Calculations on SrPbBr$_{2}$Cl$_{2}$ (space group P$\bar{4}$m2) with DFT (r2SCAN) yield a calculated bandgap of 3.3 eV.

With DFT (r2SCAN), we obtain for Zr12Zn3In (space group P4/mmm) a calculated bandgap of 0.0 eV.

With DD-r²SCANH with spin-orbit coupling, we obtain for Ba$_{4}$Ti$_{3}$O$_{10}$ (space group Fmm2) a calculated bandgap of 4.5 eV.

Calculations on ordered ZrNbSi$_{0.25}$Ge$_{0.75}$ (space group I4mm) with hybrid DFT (HSE06) yield a calculated bandgap of 0.0 eV.

With HISS, we obtain for trigonal Te (cell and ions relaxed in r2SCAN+rVV10) a calculated bandgap of 0.8 eV. Experimentally, Te (P3121) has a band gap of 0.33 eV.

With r²SCAN+rVV10, we obtain for Tl$_{2}$PbNpS$_{4}$ (space group P2/m) a calculated bandgap of 0.5 eV.

With r²SCAN+rVV10, we obtain for K$_{2}$PbBi$_{2}$ (space group C2/m) a calculated bandgap of 0.1 eV.

With optB86b-vdW, we obtain for KSrMgIn (space group F$\bar{4}$3m) a calculated bandgap of 0.0 eV.

With r²SCAN+rVV10, we obtain for Ni$_{3}$PtSe$_{8}$ (space group R$\bar{3}$m) a calculated bandgap of 0.0 eV.

Calculations on the (110) surface of YTi2Co3 (space group P4/mmm) (8.4 Å film) with vdW-DF-C09 yield a calculated bandgap of 0.0 eV.

Calculations on Ca$_{2}$SiO$_{4}$ (space group C2) with hybrid DFT (HSE06) yield a calculated bandgap of 5.9 eV.

Calculations on SrCu$_{2}$O$_{2}$ (space group I4$_{1}$/amd) with DFT-PBE yield a calculated bandgap of 1.8 eV. In the lab, it shows a band gap of 3.3 eV.

Calculations on NaBi$_{2}$NbO$_{6}$ (space group P2$_{1}$/c) with hybrid DFT (HSE06) yield a calculated bandgap of 3.6 eV.

Calculations on SrCl$_{4}$ (space group P$\bar{1}$) with hybrid DFT (HSE06) yield a calculated bandgap of 4.1 eV.

With DFT (r2SCAN), we obtain for Mo2Rh3Ag3 (space group Amm2) a calculated bandgap of 0.0 eV.

Calculations on CoHfF$_{6}$ (space group C2/m) with r²SCAN+U+rVV10 yield a calculated bandgap of 4.0 eV.